First-principles data

When Al4Ti2La in I4/mmm is calculated with optB88-vdW, the formation energy from the elements is -0.40 eV/atom. We ran r²SCAN on WFeCo2 in P4/mmm and found that its volume-normalized absorption cross section of a small nanosphere in water (400–700 nm) is 7.4 μm²/μm³ and its volume-normalized absorption cross section of a small nanosphere in water (700–1350 nm) is 2.0 μm²/μm³. When AlB2-type ZrB2 in P6/mmm is calculated with r²SCAN, the average volume per atom is 10.3 Å3/atom. Measurements on it find a volume of 10.18 Å³/atom (diffraction). When CoRhSn4 in I4/mcm is calculated with r²SCAN, the tin 5p occupation number per atom is 2.6 and the Sn 5p-band center vs. EF (occupied states) is -3.97 eV. When BiSc2RuO8 in Cmmm is calculated with r²SCAN, the effective electron mass in the a direction is 3.2 m_e, the electron mass parallel to the b-axis is 3.8 m_e and the me* along c is 24 m_e. When Y2CoIn in P4/mmm is calculated with r²SCAN, the indium 5p occupation number per atom is 2.3 and the In 5p-band center vs. EF (occupied states) is -2.01 eV. When CdKBr2Cl in P2_1/m is calculated with r²SCAN+rVV10, the nearest-neighbour bond length d(Cd–Cl) is 2.50 angstrom, the nearest-neighbour bond length d(Cd–Br) is 2.78 angstrom and the nearest-neighbour bond length d(K–Cl) is 3.01 angstrom. We ran r²SCAN+rVV10 with HSE06 band edges on Ca incorporated on the La sublattice (CaLa) in alpha-La2S3 (4c site (0.14, 0.25, 0.2), most favorable growth conditions for this defect) (remark: further charges may be stable) and found that its formation energy (charge +1, Fermi level at VBM) is 0.99 eV and its formation energy (charge -1, Fermi level at VBM) is 1.73 eV. We ran r²SCAN on Sc4Sb3 in I-43d and found that its molecular-field ordering temperature is 739 K, its Curie–Weiss temperature is 739 K and its magnon bandwidth is 848 meV. We ran r²SCAN+rVV10 on HgCu2GeTe2Se2 in Fmm2 and found that its ρλ figure of merit along the worst transport axis is 671 ×10⁻¹⁶ Ω m². When marcasite-type RuSb2 in Pnnm is calculated with PBEsol, the lowest zone-center optical phonon frequency (negative if imaginary) is 88.44 cm-1. We ran r²SCAN on Ir3LuB2 in P6/mmm and found that its density is 16.26 g/cc, its average nearest-neighbor distance is 2.354 angstrom, its cell length a is 5.420 angstrom, its c is 3.104 angstrom and its avg. NN distance at the Lu site (20 neighbors) is 3.123 angstrom.